Calculations on Ba2Sn2S5 (C2/m) with r²SCAN+rVV10 (remark: has imaginary modes; without LO-TO splitting) yield a highest zone-center phonon of 331 cm-1.

With SevenNet-l3i5 (machine-learned potential), we obtain for NbMo2Mn6Si3 (C2/m) (remark: without LO-TO splitting) a highest zone-center phonon of 368 cm-1.

Calculations on AlNbO4 (Pnc2) (uniaxially strained by +0.8% along [100]) with r²SCAN (remark: without LO-TO splitting) yield a highest zone-center phonon of 880 cm-1.

With SevenNet-0 (machine-learned potential), we obtain for Cd7HgSeTe7 (R3m) (remark: without LO-TO splitting) a highest zone-center phonon of 162 cm-1.

With r²SCAN, we obtain for Cs2SeI4 (I4/mmm) (+1.2% isotropic strain within the (001) plane) (remark: without LO-TO splitting) a highest zone-center phonon of 137 cm-1.

Calculations on GeSb3 (R-3m) with optB88-vdW (remark: without LO-TO splitting) yield a highest zone-center phonon of 162 cm-1.

Calculations on La2Rh4GaAl3 (P-4m2) with PET-OMat-S (machine-learned potential) (remark: without LO-TO splitting) yield a highest zone-center phonon of 327 cm-1.

Experimentally, LiNbO3 (R-3) has a highest zone-centre phonon of 738 cm⁻¹ (powder, Raman scattering). With HSE, we obtain for LiNbO3 (P63) (remark: without LO-TO splitting) a highest zone-center phonon of 879 cm-1.

With HSE, we obtain for MgHgZn2Se4 (P-4m2) (-4.5% biaxial strain in the (001) plane, other dimensions held) (remark: without LO-TO splitting) a highest zone-center phonon of 362 cm-1.

Calculations on W2ZnO4 (Fd-3m) (-2.25% isotropic strain within the (111) plane) with PET-MAD-S 1.6 (machine-learned potential) (remark: without LO-TO splitting) yield a highest zone-center phonon of 718 cm-1.

Calculations on TiWVC3 (P3m1) (-1% biaxial strain in the (10-10) plane) with r²SCAN (remark: without LO-TO splitting) yield a highest zone-center phonon of 696 cm-1.

With GFN1-xTB (tight binding), we obtain for ordered Sn0.5Ge0.25Si0.25 (P-4m2) (remark: without LO-TO splitting) a highest zone-center phonon of 340 cm-1.

Calculations on MgAlTiS4 (Imma) with r²SCAN (remark: has imaginary modes; without LO-TO splitting) yield a highest zone-center phonon of 397 cm-1.

In the lab, MgF2 (P42/mnm) shows a highest zone-centre phonon of 515 cm⁻¹ (polarized Raman scattering at room temperature). With r²SCAN, we obtain for alpha-PbO2-type MgF2 (remark: without LO-TO splitting) a highest zone-center phonon of 525 cm-1.

With MACE-MPA-0 (machine-learned potential), we obtain for Ce2HfN2S2 (I4/mmm) (remark: without LO-TO splitting) a highest zone-center phonon of 615 cm-1.

When GaTe (P63/mmc) is measured, the highest zone-centre phonon is 287.1 cm⁻¹ (film, micro-Raman). Calculations on hexagonal GaTe (P63/mmc) with LDA (remark: without LO-TO splitting) yield a highest zone-center phonon of 294 cm-1.